First-principles data

We ran r2SCAN on HfFe$_6$Ir intermetallic (space group #123) and found that its volume per atom is 13.2 Å3/atom. We ran r2SCAN on MgAgTe2 (space group Amm2) and found that its volume per atom is 27.4 Å3/atom. When the tin bismuth selenide Sn$_3$Bi$_2$Se$_6$ (space group #162) is calculated with HSEsol+SOC, the volume per atom is 28.4 Å3/atom. When the thallium cerium protactinium sulfide Tl$_3$Ce$_2$PaS$_6$ (space group #12) is calculated with r2SCAN+rVV10, the volume per atom is 27.8 Å3/atom. We ran r2SCAN on La$_3$Cu$_3$Au intermetallic (space group #44) and found that its volume per atom is 24.2 Å3/atom. We ran r2SCAN on Sc$_{13}$Mg$_3$ intermetallic (space group #38) and found that its volume per atom is 24.6 Å3/atom. We ran r2SCAN on La$_8$RhPd$_2$ intermetallic (space group #12) and found that its volume per atom is 32.6 Å3/atom. When the beryllium copper telluride BeCu$_3$Te$_4$ (space group #215) is calculated with N12, the volume per atom is 23.8 Å3/atom. When MnFeNi$_6$ intermetallic (space group #123) is calculated with r2SCAN, the volume per atom is 11.0 Å3/atom. We ran r2SCAN on Cu$_4$Au$_4$Zn intermetallic (space group #139) and found that its volume per atom is 14.5 Å3/atom. When CrB-type SiSr (space group #63) is calculated with r2SCAN, the volume per atom is 27.7 Å3/atom. In experiments on it, the volume is 27.64 Å³/atom (diffraction). When Cu5Si (space group Cmmm) is calculated with HSE06, the volume per atom is 12.0 Å3/atom. We ran r2SCAN on MnAlPa2O8 (space group C2/m) and found that its volume per atom is 12.7 Å3/atom. When TiCuAl (space group Imma) is calculated with MACE-MPA-0 (machine-learned potential), the volume per atom is 14.7 Å3/atom. We ran PET-MAD-S 1.6 (machine-learned potential) on BiGeLiSe$_3$ (space group #156) (P3m1 order with 50% unlike pairs) and found that its volume per atom is 23.8 Å3/atom. We ran HSE06+D3 on Sn25Sb2S51 (space group P3) and found that its volume per atom is 21.9 Å3/atom.